{"formula": "cubic perovskite IrBaO3", "experimental value": "volume = 13.79 Å³/atom (diffraction)", "xc": "DFT-PBEsol", "volume [Å³ per atom]": 12.8}
{"formula": "BaSrFe2O6", "sg": "P4/mmm", "case": "+2.25% shear strain between [001] and [100]", "xc": "DFT-r2SCAN", "calculated band gap [eV]": 0.00}